DFT results

Formula; Space group; Case; Method; Remark; Result; observed
Ce2Ir3Si5; Ibam; -; r²SCAN; metallic, and in good metals electrons carry most of the heat; "Pugh ratio (K/G) 1.81; longitudinal acoustic velocity 5.33 km s⁻¹; S-wave velocity V_S 3.01 km s⁻¹; mean sound velocity v_m 3.34 km s⁻¹; Debye temperature 387 K; κ_ph,min 0.95 W/mK"; -
La6TcI10; P-1; -; r2SCAN+rVV10; -; "energy above the ground-state hull 4 meV/atom; cohesive energy (E_coh) 4.22 eV per atom; calculated density 5.16 g/cm³; ΔE_f with SOC -1.467 eV per atom"; -
Ba3Sr3Bi2N2; P6_3/mmc; at 300 K; r2SCAN+rVV10; -; "median heat-carrier MFP 4.1 nm; v_median of heat-carrying phonons 1.7 km s⁻¹; median heat-carrier lifetime 3.8 ps"; -
SrRuPdGe2; I-4m2; -; r²SCAN; -; "elastic constant C11 183 GPa; elastic constant C12 72.1 GPa; elastic constant C13 55.6 GPa; elastic constant C33 95.9 GPa; elastic constant C44 61.1 GPa; elastic constant C66 82.1 GPa"; -
C12H12Cl4N2O2Pu; P-1; -; HSE06; -; calculated bandgap energy 2.56 eV; -
Cs4HBrCl2; P2/m; -; r2SCAN + spin-orbit coupling; -; "valence-band spin splitting Δ_v 0.00 meV; valence-band spin-splitting strength α_v 0.00 eV Å; CB spin splitting 0.00 meV; spin-splitting coefficient α_CB 0.00 eV Å"; -
GeSi4C5; I-4m2; -; r²SCAN; -; volume per atom 10.6 Å^3/atom; -
Dy2OS2; Pnma; at 300 K; r²SCAN; -; "median heat-carrier MFP 44 nm; v_median of heat-carrying phonons 2.2 km s⁻¹; median heat-carrier lifetime 18 ps"; -
cubic Cu3N; -; -; r²SCAN; -; "shear modulus 41.3 GPa; E-modulus 112 GPa; Poisson's ratio 0.36; calculated density 6.26 g/cm³; bulk modulus B 129 GPa; universal anisotropy 4.2"; density 5.84 g/cm³ (D0_9), bulk modulus 114 GPa (powder, synchrotron X-ray diffraction in a diamond anvil cell)
KSbN2; Fd-3m; -; PET-OMAD-S (machine-learned potential); -; ΔH_f 0.50 eV per atom; -
Y2Au3Al4Si; P-4m2; -; r²SCAN; -; "plasma frequency 4.75 eV; v_F,rms 6.92 ×10⁵ m/s; interconnect figure of merit ρλ 16.0 ×10⁻¹⁶ Ω m²; plasma frequency along the direction where it is lowest 3.32 eV; max. plasma freq. 5.32 eV; ρλ along the most favorable axis 13.2 ×10⁻¹⁶ Ω m²"; -
Hf2TiGeC4; P3m1; -; SCAN+rVV10; -; volume per atom 14.1 Å^3/atom; -